With r²SCAN + spin-orbit coupling, we obtain for Cr2 Ge1 O6 Zn1 (R3) a spin part of the magnetisation of 0.71 T.

With r²SCAN + spin-orbit coupling, we obtain for CrMn6Co5 (Cmmm) a spin part of the magnetisation of 1.74 T.

With r²SCAN + spin-orbit coupling, we obtain for Al1 Fe4 Ir2 Si1 (P-4m2) a spin part of the magnetisation of 1.25 T.

With r²SCAN + spin-orbit coupling, we obtain for Co2 Sc1 Ti1 (P4/mmm) a spin part of the magnetisation of 0.22 T.

With r²SCAN + spin-orbit coupling, we obtain for Ti5VZn2 (I4/mmm) a spin part of the magnetisation of 0.18 T.

Calculations on MnAu5Zn6 (Immm) with r²SCAN + spin-orbit coupling yield a spin part of the magnetisation of 0.26 T.

With r²SCAN + spin-orbit coupling, we obtain for Ni3 Rh1 S6 (R3) a spin part of the magnetisation of 0.22 T.

Calculations on B7 Co4 Nb3 (Cmcm) with r²SCAN + spin-orbit coupling yield a spin part of the magnetisation of 0.12 T.

With r²SCAN + spin-orbit coupling, we obtain for Fe2 In1 La1 (Pmma) a spin part of the magnetisation of 0.62 T.

With r²SCAN + spin-orbit coupling, we obtain for Co3 Ru1 S8 (R-3) a spin part of the magnetisation of 0.20 T.

Calculations on Co1 Pt2 Rh6 (C2/m) with r²SCAN + spin-orbit coupling yield a spin part of the magnetisation of 0.44 T.

With r²SCAN + spin-orbit coupling, we obtain for Fe4CoB2P (I4/mcm) a spin part of the magnetisation of 1.44 T. When Fe4CoB2P (alloy, tetragonal Cr5B3 type, I4/mcm) is measured, the saturation moment per atom is 0.8387 μB (5 K, SQUID magnetometry).